Crystal, Space group, System, Theory, Remark, Result, experimental value
Mn2AlGaN, P4/mmm, -, PBEsol+DMFT, -, largest lasting moment of a d shell in the paramagnet 2.256 μB; largest instantaneous moment of a d shell 2.797 μB, -
YZr5Zn6, #71, "neutral Zn vacancy (V_Zn) (next to 1 Y, 6 Zn and 7 Zr), relative to the pure elements, supercell of 24 atoms", hybrid DFT (HSE06), doubtful: it includes the strain energy of another functional's geometry, defect formation energy 2.0 eV, -
Ga4Sb3P, #215, "uniaxial strain ∥ [111]: -4.5%, transverse dimensions constant", hybrid DFT (HSE06), doubtful, computed smallest direct gap 0.758 eV, -
CaC2-type BaO2, -, -, hybrid DFT (HSE06), -, energy of formation -2.0 eV per atom, formation enthalpy = -629.7 kJ/mol (298 K)
SrZn2P2(0001) with a ZnSe(111)A overlayer, -, -, r2SCAN+rVV10, -, work of separation 0.916 J/m²; shortest distance across 2.52 Å; interface dipole -0.151 eV, -
CsPb2VI8, P-1, -, r2SCAN+U+rVV10, -, energy above hull 34 meV/atom; density 5.40 g/cm³; formation energy with spin-orbit coupling -0.792 eV/atom, -
BaBi2Mo4O16, #15, -, DFT (r2SCAN), -, "electrons per atom (filled shells, Mo 4d) 3.4; band centre from the valence band top (filled shells, Mo 4d) -3.99 eV; electrons per atom (filled shells, O 2p) 4.8; band centre from the valence band top (filled shells, O 2p) -2.38 eV", -
CrFeRu2, #123, -, DFT (r2SCAN), -, computed band gap 0.0 eV, -
PdF2-type ZnF2, -, -, DFT (r2SCAN), -, "electrons per atom (filled shells, Zn 3d) 10; band centre from the valence band top (filled shells, Zn 3d) -2.90 eV; electrons per atom (filled shells, F 2p) 5.8; band centre from the valence band top (filled shells, F 2p) -2.68 eV", -
Ni3PtAg2Cu2Al8, #42, -, EAM (force field), -, transverse speed of sound in a polycrystal 2.330 km/s; elastic Debye temperature 316.0 K, -
scheelite-type BaMoO4, #88, biaxially strained by -3% in the (001) plane, hybrid DFT (HSE06), -, computed band gap 5.8 eV, unstrained BaMoO4 (I41/a): band gap = 4.43 eV (Urbach fit of absorption edge)
Sr4Pd3Si, #25, -, DFT (r2SCAN), -, field gradient Vzz (Si) 0.94 ×10²¹ V/m²; field gradient's asymmetry (Si) 0.08, -